a Pourbaix diagram (r2SCAN+U, with tabulated energies of ions and oxides) predicts that Nb8Mo7SbO32 (space group Fmmm) (pH: 7) has a Pourbaix decomposition energy at pH 7 and 1.23 V of 0.46 eV atom⁻¹ and an atomic fraction lost to dissolution or gas evolution at pH 7 and 1.23 V (excluding O and H) of 50 %. DFT-r2SCAN predicts that the 99Ru Mössbauer spectrum of monoclinic Rb2RuF8 (space group C2/m) has a δ(Ru) relative to metallic Ru of 0.08 mm/s, a Mössbauer quadrupole coupling of ruthenium of -0.23 mm/s, a main component V_zz of the EFG tensor at Ru of -2.92 ×10²¹ V/m² and a (V_xx − V_yy)/V_zz at the Ru site of 0.21. DFT-r2SCAN predicts that tetragonal La2Rh3PtSn4 (space group P-4m2) has a ρλ along the worst axis of 35.8 ×10⁻¹⁶ Ω m². DFT-PBEsol gives CaMnSn (space group P4/nmm) (on the lattice of CaRhSn) an electronic DOS in a window of about ±0.2 eV centered on the Fermi energy of 0.817 states/eV per atom, a spin polarization near the Fermi level of -17.66 % and a largest atomic spin magnetic moment of 3.392 Bohr magnetons. r2SCAN+rVV10 gives Ti3AlN(111) (Pm-3m) on gallium fluoride (0001) (R-3c), coincidence cell 2 a shortest film–substrate distance of 1.88 angstrom and an interface dipole Δ of -2.69 eV. r2SCAN+rVV10 with HSE06 band edges gives the point defect As_i in trigonal SrMg2As2 (space group P-3m1) (remark: further charges may be stable) a trap level E_t − E_v (-1/0) of 1.09 eV and a trap depth E_c − E_t (-1/0) of 0.86 eV. DFT-r2SCAN predicts that monoclinic Zn3Ta2O8 (space group C2/c) has a main component V_zz of the EFG tensor at Ta of -11.2 ×10²¹ V/m², a (V_xx − V_yy)/V_zz at the Ta site of 0.53, a Ta quadrupolar coupling magnitude of 862 MHz and a frequency of the uppermost Ta NQR line of 179 MHz. DFT-PBE gives fluorite-type cobalt disilicide (space group Fm-3m) a longitudinal wave velocity v_l of 7.39 km s⁻¹, a v_T of 3.70 km s⁻¹ and a Debye temperature T_D of 523 K. As measured, CoSi2 (Fm-3m) has a Debye temperature of 520 K (calorimetric, low-temperature specific heat). DFT-r2SCAN predicts that Cm3SiS6Cl (space group P21) has an absolute local spin moment on curium including SOC of 6.51 Bohr magnetons. r2SCAN+rVV10 predicts that molybdenum disilicide (001) (I4/mmm) on yttrium oxyfluoride (0001) (R-3m) (remark: this method failed a lab check: work of separation) has a work of interfacial separation of 0.319 J/m2. HSE06 + SOC gives electrons in monoclinic Rb2KYF6 a Seebeck coefficient α for a doping density of 1e+18/cm³ at 300 K of -413 μV K⁻¹, a Seebeck coefficient α for a doping density of 1e+19/cm³ at 300 K of -222 μV K⁻¹ and a Seebeck coefficient α for a doping density of 1e+20/cm³ at 300 K of -73 μV K⁻¹. DFT-r2SCAN gives monoclinic La6AgAu3 (space group P2_1/m) a mean Bader effective charge Q_B of La of 1.18 e, a mean Bader effective charge Q_B of Ag of -1.66 e and a mean Bader effective charge Q_B of Au of -1.81 e. DFT-r2SCAN gives trigonal Mg4CdS5 (space group P3m1) (for T = 300 K) a frequency at 50% cumulative lattice thermal conductivity of 92 cm^-1 and a frequency at 90% cumulative lattice thermal conductivity of 169 cm^-1. PBEsol+DMFT predicts that a (111) slab of cubic Co3Ni (space group Pm-3m) (6.0 Å thick film) has a largest long-lived d-shell local moment in the paramagnetic state of 1.143 Bohr magnetons, a largest instantaneous d-electron local moment of 1.726 Bohr magnetons and an effective mass enhancement of 2.889. DFT-r2SCAN gives a (100) slab of tetragonal KSb4F13 (space group I-4) (terminated by F over Sb, F, F, F, F and F) an unoccupied surface-state position below the conduction band edge of 0.34 eV and a direction-averaged surface stress (tensile positive) of 0.1 N/m. DFT-r2SCAN predicts that monoclinic CaLuAl3O7 (space group P2_1) has a main component V_zz of the EFG tensor at Ca of -4.29 ×10²¹ V/m², a (V_xx − V_yy)/V_zz at the Ca site of 0.19, a Ca quadrupolar coupling magnitude of 4.23 MHz, a frequency of the uppermost Ca NQR line of 0.902 MHz, a main component V_zz of the EFG tensor at Lu of -24.2 ×10²¹ V/m² and a (V_xx − V_yy)/V_zz at the Lu site of 0.13. DFT-r2SCAN gives tetragonal Y2PdZn (space group P4/mmm) a main component V_zz of the EFG tensor at Y of 2.21 ×10²¹ V/m², a (V_xx − V_yy)/V_zz at the Y site of 0.23, a main component V_zz of the EFG tensor at Pd of 2.54 ×10²¹ V/m², a (V_xx − V_yy)/V_zz at the Pd site of 0.00, a Pd quadrupolar coupling magnitude of 40.6 MHz and a frequency of the uppermost Pd NQR line of 12.2 MHz. DFT-r2SCAN predicts that orthorhombic Zr3CuC (space group Cmcm) has a volume per atom of 17 A^3/atom. r2SCAN+rVV10 gives cubic Rb2PbCdBr6 (space group Fm-3m) a splitting of the top two valence bands of 0.79 eV. r2SCAN with HSE06 band edges gives Sb on Zn's site in wurtzite ZnO (space group P63mc) (remark: further charges may be stable) a no-phonon line energy for hole trapping by the defect in charge state +1 of 1.32 eV, an E_rel (h⁺ capture at q = +1) of 0.63 eV, an average phonon energy ⟨ħω⟩ for hole trapping at a defect of charge +1 of 55 meV, a Huang–Rhys factor S (lower bound, hole capture, q = +1) of 11.6, a classical hole capture barrier from the configuration coordinate diagram (initial charge +1) of 0.19 eV and a PL peak position for radiative hole capture by the +1 charge state of 0.69 eV. r2SCAN+rVV10 predicts that orthorhombic Y4BiSe2 (space group Cmcm) has an Y 4d electron count per atom (filled states) of 2.2, a normalized first moment of the occupied Y 4d projected density of states about E_F of -2.56 eV, a Bi 6s electron count per atom (filled states) of 1.6, a normalized first moment of the occupied Bi 6s projected density of states about E_F of -11.49 eV, a Bi 6p electron count per atom (filled states) of 3.8 and a normalized first moment of the occupied Bi 6p projected density of states about E_F of -3.04 eV. DFT-r2SCAN predicts that Cu3Si (space group Pmmm) has a density of states at the Fermi level of 0.31 per eV per atom. r2SCAN+U predicts that NiMn3Cr2(PO4)6 (space group P1) has a volume per atom of 12 A^3/atom. DFT-r2SCAN gives orthorhombic lead magnesium tungstate (space group Pnma) a hole effective mass along the b axis of 0.42 m₀, a hole effective mass along [001] of 0.92 m₀ and a hole eff. mass (a direction) of 1.1 m₀. DFT-r2SCAN predicts that cubic AlPd3 (space group Pm-3m) has an electronic DOS in a window of about ±0.2 eV centered on the Fermi energy of 0.754 states/eV per atom and a ⟨v_F⟩ of 3.669 10⁵ m/s. HISS+SOC gives tetragonal ScPt5Sb (space group P4/mmm) a calculated energy gap of 0.0 eV. DFT-r2SCAN predicts that CuRhSe2 (space group P21/m) has a calculated energy gap of 0.3 eV. DFT-r2SCAN gives tetragonal Ba2Pt4AuGe3 (space group P-4m2) an average volume of barium atoms by Bader partitioning of 23.4 Å^3, an average volume of platinum atoms by Bader partitioning of 23.7 Å^3, an average volume of gold atoms by Bader partitioning of 21.4 Å^3 and an average volume of germanium atoms by Bader partitioning of 16.7 Å^3. DFT-r2SCAN gives tetragonal MgPd14Ga (space group P4/mmm) a plasma energy ħω_p of 4.46 eV, a √⟨v_F²⟩ of 3.32 ×10⁵ m/s, an electrical resistivity times electron MFP of 9.72 ×10⁻¹⁶ Ω m², a minimum plasma energy ħω_p of 4.06 eV, a largest principal plasma frequency of 4.66 eV and a resistivity × MFP along the best axis of 9.11 ×10⁻¹⁶ Ω m². DFT-r2SCAN predicts that cubic Ca2Ir (space group Fm-3m) has a crystallographic density D_x of 5.643 g/cm³, an average nearest-neighbor distance of 2.964 angstrom, a unit-cell parameter a of 6.844 angstrom and an Ir-site bond length averaged over the 8 nearest neighbours of 2.964 angstrom. r2SCAN+U+rVV10 gives monoclinic K2MgVBr6 (space group P2_1/c) a net magnetization of 0.13 T. r2SCAN+U gives beta-ferrous sulphate (for T = 300 K) a frequency at 50% cumulative lattice thermal conductivity of 69 cm^-1 and a frequency at 90% cumulative lattice thermal conductivity of 190 cm^-1.